Computed values

BaPt₅Si₃ in Cmcm, orthorhombic was studied in r²SCAN, where its energy above hull equals 13 meV/atom, its cohesive energy equals 5.82 eV/atom, its states at Fermi level equals 0.35 per eV per atom, its unenhanced Sommerfeld coefficient equals 7.38 mJ/(mol K²), its density equals 12.39 g/cm³ and its formation energy with spin-orbit coupling equals -0.856 eV/atom. Within r²SCAN, rhombohedral molybdenum diboride (MoB2) is found to have an energy above hull of 0.0 meV/atom, a cohesive energy of 6.45 eV/atom, a states at Fermi level of 0.30 per eV per atom, an unenhanced Sommerfeld coefficient of 2.16 mJ/(mol K²) and a density of 7.14 g/cm³. In experiments on it, the density is 7.12 g/cm³ (rhomb). In experiments on MoB2 (phase not stated), the cohesive energy is 446.1 kcal/mol (derived from the formation enthalpy) and the Sommerfeld coefficient is 3.39 mJ/(mol K²). Within r²SCAN, HfZrTiNi3PdAs4 in Pm is found to have an energy above hull of 36 meV/atom, a cohesive energy of 5.01 eV/atom, a states at Fermi level of 0.14 per eV per atom, an unenhanced Sommerfeld coefficient of 3.7 mJ/(mol K²), a density of 8.54 g/cm³ and a formation energy with spin-orbit coupling of -0.798 eV/atom. Ag₃F₄ in P6₃/m, hexagonal was studied in r²SCAN, where its energy above hull equals 27 meV/atom, its cohesive energy equals 2.95 eV/atom, its states at Fermi level equals 0.31 per eV per atom, its unenhanced Sommerfeld coefficient equals 5.18 mJ/(mol K²) and its density equals 6.19 g/cm³. AcRu₂U in R3̄m, rhombohedral was studied in r²SCAN, where its energy above hull equals 0.0 meV/atom, its cohesive energy equals 5.76 eV/atom, its states at Fermi level equals 0.64 per eV per atom, its unenhanced Sommerfeld coefficient equals 6.00 mJ/(mol K²), its density equals 11.32 g/cm³ and its formation energy with spin-orbit coupling equals -0.395 eV/atom. Within r²SCAN, CuNi5Se8 in F-43m is found to have an energy above hull of 4 meV/atom, a cohesive energy of 3.73 eV/atom, a states at Fermi level of 0.51 per eV per atom, an unenhanced Sommerfeld coefficient of 16.8 mJ/(mol K²) and a density of 6.53 g/cm³. Within r²SCAN, Mg6Cu7 in R-3m is found to have an energy above hull of 16 meV/atom, a cohesive energy of 2.98 eV/atom, a states at Fermi level of 0.36 per eV per atom, an unenhanced Sommerfeld coefficient of 11.2 mJ/(mol K²) and a density of 4.99 g/cm³. Within r²SCAN, CuGa₂Y in Cmcm, orthorhombic is found to have an energy above hull of 0.0 meV/atom, a cohesive energy of 4.02 eV/atom, a states at Fermi level of 0.43 per eV per atom, an unenhanced Sommerfeld coefficient of 4.04 mJ/(mol K²) and a density of 6.64 g/cm³. Nb6C5O in C2/m was studied in r²SCAN, where its energy above hull equals 38 meV/atom, its cohesive energy equals 7.53 eV/atom, its states at Fermi level equals 0.43 per eV per atom, its unenhanced Sommerfeld coefficient equals 12.1 mJ/(mol K²) and its density equals 7.73 g/cm³. AlLaSn in P3m1, trigonal was studied in r²SCAN, where its energy above hull equals 0.0 meV/atom, its cohesive energy equals 4.28 eV/atom, its states at Fermi level equals 0.09 per eV per atom, its unenhanced Sommerfeld coefficient equals 0.66 mJ/(mol K²), its density equals 5.79 g/cm³ and its formation energy with spin-orbit coupling equals -0.690 eV/atom. Au₂CaSn in Fm3̄m, cubic was studied in r²SCAN, where its energy above hull equals 52 meV/atom, its cohesive energy equals 3.63 eV/atom, its states at Fermi level equals 0.34 per eV per atom, its unenhanced Sommerfeld coefficient equals 3.20 mJ/(mol K²), its density equals 10.63 g/cm³ and its formation energy with spin-orbit coupling equals -0.572 eV/atom. Within r²SCAN, epsilon-Al₈Fe₅ is found to have an energy above hull of 43 meV/atom, a cohesive energy of 4.21 eV/atom, a states at Fermi level of 0.39 per eV per atom, an unenhanced Sommerfeld coefficient of 12.0 mJ/(mol K²) and a density of 4.81 g/cm³. CuMoZr₂ in P4/mmm, tetragonal was studied in r²SCAN, where its energy above hull equals 47 meV/atom, its cohesive energy equals 5.32 eV/atom, its states at Fermi level equals 0.83 per eV per atom, its unenhanced Sommerfeld coefficient equals 7.80 mJ/(mol K²) and its density equals 7.89 g/cm³. NiSc₂Y in Cmcm, orthorhombic was studied in r²SCAN, where its energy above hull equals 41 meV/atom, its cohesive energy equals 4.42 eV/atom, its states at Fermi level equals 1.05 per eV per atom, its unenhanced Sommerfeld coefficient equals 9.92 mJ/(mol K²) and its density equals 4.35 g/cm³. Within r²SCAN+U, CsI₈NpTl₂ in P1̄, triclinic is found to have an energy above hull of 28 meV/atom, a states at Fermi level of 0.05 per eV per atom, an unenhanced Sommerfeld coefficient of 1.4 mJ/(mol K²), a density of 5.53 g/cm³ and a states at Fermi level with spin-orbit coupling of 0.06 per eV per atom. Within r²SCAN, SnTa₃V₄ in P4/mmm, tetragonal is found to have an energy above hull of 55 meV/atom, a cohesive energy of 5.80 eV/atom, a states at Fermi level of 0.61 per eV per atom, an unenhanced Sommerfeld coefficient of 11.44 mJ/(mol K²), a density of 11.05 g/cm³ and a formation energy with spin-orbit coupling of -0.081 eV/atom. Within r²SCAN, Sc3Mg2Pd in Cmmm is found to have an energy above hull of 37 meV/atom, a cohesive energy of 3.59 eV/atom, a states at Fermi level of 0.68 per eV per atom, an unenhanced Sommerfeld coefficient of 9.66 mJ/(mol K²) and a density of 3.75 g/cm³. Within r²SCAN+rVV10, Au₄Ba₃Sb₄ in C2/m, monoclinic is found to have an energy above hull of 43 meV/atom, a cohesive energy of 3.85 eV/atom, a states at Fermi level of 0.18 per eV per atom, an unenhanced Sommerfeld coefficient of 4.7 mJ/(mol K²), a density of 8.81 g/cm³ and a formation energy with spin-orbit coupling of -0.841 eV/atom. tin arsenide (SnAs) in I4mm, tetragonal was studied in r²SCAN+rVV10, where its energy above hull equals 0.0 meV/atom, its cohesive energy equals 3.36 eV/atom, its states at Fermi level equals 0.25 per eV per atom, its unenhanced Sommerfeld coefficient equals 1.20 mJ/(mol K²), its density equals 6.55 g/cm³ and its formation energy with spin-orbit coupling equals -0.090 eV/atom. Experiment gives SnAs (Fm-3m) a Sommerfeld coefficient of 2.66 mJ/(mol K²) (from 0.4 to 6 K, by thermal relaxation calorimetry, on a crystal). Within r²SCAN+rVV10, BiLa₃S₂ in P3̄m1, trigonal is found to have an energy above hull of 58 meV/atom, a cohesive energy of 5.59 eV/atom, a states at Fermi level of 0.43 per eV per atom, an unenhanced Sommerfeld coefficient of 6.12 mJ/(mol K²), a density of 6.67 g/cm³ and a formation energy with spin-orbit coupling of -2.019 eV/atom. Within r²SCAN, Cu₄Si₂Y in Cmmm, orthorhombic is found to have an energy above hull of 35 meV/atom, a cohesive energy of 4.56 eV/atom, a states at Fermi level of 0.27 per eV per atom, an unenhanced Sommerfeld coefficient of 4.48 mJ/(mol K²) and a density of 6.55 g/cm³. CuGaRhSe4 in P4122 was studied in r²SCAN, where its energy above hull equals 68 meV/atom, its cohesive energy equals 3.67 eV/atom, its states at Fermi level equals 0.79 per eV per atom, its unenhanced Sommerfeld coefficient equals 13.02 mJ/(mol K²) and its density equals 6.47 g/cm³. PdTe₂Zr₆ in P6̄2m, hexagonal was studied in r²SCAN, where its energy above hull equals 0.0 meV/atom, its cohesive energy equals 5.43 eV/atom, its states at Fermi level equals 0.50 per eV per atom, its unenhanced Sommerfeld coefficient equals 10.53 mJ/(mol K²), its density equals 7.66 g/cm³ and its formation energy with spin-orbit coupling equals -0.673 eV/atom. Within r²SCAN+rVV10, Bi₅In₄Mg₃ in C2/m, monoclinic is found to have an energy above hull of 113 meV/atom, a cohesive energy of 2.43 eV/atom, a states at Fermi level of 0.34 per eV per atom, an unenhanced Sommerfeld coefficient of 9.7 mJ/(mol K²), a density of 7.63 g/cm³ and a formation energy with spin-orbit coupling of -0.036 eV/atom. I₄LiMn in P2/m, monoclinic was studied in r²SCAN+U+rVV10, where its energy above hull equals 74 meV/atom, its states at Fermi level equals 0.49 per eV per atom, its unenhanced Sommerfeld coefficient equals 6.96 mJ/(mol K²), its density equals 4.93 g/cm³ and its formation energy with spin-orbit coupling equals -0.806 eV/atom. Within r²SCAN, Ba₂Ge₃Mg₄Sn in P4̄m2, tetragonal is found to have an energy above hull of 29 meV/atom, a cohesive energy of 3.11 eV/atom, a states at Fermi level of 0.20 per eV per atom, an unenhanced Sommerfeld coefficient of 4.7 mJ/(mol K²), a density of 4.58 g/cm³ and a formation energy with spin-orbit coupling of -0.534 eV/atom. Within r²SCAN, B₂Fe₅Ni₃Y₂ in P6mm, hexagonal is found to have an energy above hull of 21 meV/atom, a cohesive energy of 5.11 eV/atom, a states at Fermi level of 0.39 per eV per atom, an unenhanced Sommerfeld coefficient of 11.0 mJ/(mol K²) and a density of 7.03 g/cm³. Within r²SCAN, As₄Ca₂Ir₃Ni in P4̄m2, tetragonal is found to have an energy above hull of 93 meV/atom, a cohesive energy of 4.80 eV/atom, a states at Fermi level of 0.43 per eV per atom, an unenhanced Sommerfeld coefficient of 10.1 mJ/(mol K²), a density of 9.44 g/cm³ and a formation energy with spin-orbit coupling of -0.631 eV/atom. CoRbS₃Ta in P2₁/m, monoclinic was studied in r²SCAN, where its energy above hull equals 32 meV/atom, its cohesive energy equals 4.85 eV/atom, its states at Fermi level equals 0.16 per eV per atom, its unenhanced Sommerfeld coefficient equals 2.28 mJ/(mol K²), its density equals 5.45 g/cm³ and its formation energy with spin-orbit coupling equals -1.128 eV/atom. Within r²SCAN, Cu2Ti5S10 in P-1 is found to have an energy above hull of 45 meV/atom, a cohesive energy of 4.91 eV/atom, a states at Fermi level of 0.45 per eV per atom, an unenhanced Sommerfeld coefficient of 18.2 mJ/(mol K²) and a density of 3.86 g/cm³. Ga₂GeIn in R3̄m, rhombohedral was studied in r²SCAN, where its energy above hull equals 125 meV/atom, its cohesive energy equals 2.86 eV/atom, its states at Fermi level equals 0.43 per eV per atom, its unenhanced Sommerfeld coefficient equals 4.08 mJ/(mol K²) and its density equals 6.32 g/cm³. Within r²SCAN, Y2Al3 in Cmce is found to have an energy above hull of 59 meV/atom, a cohesive energy of 4.28 eV/atom, a states at Fermi level of 0.70 per eV per atom, an unenhanced Sommerfeld coefficient of 8.25 mJ/(mol K²) and a density of 3.78 g/cm³.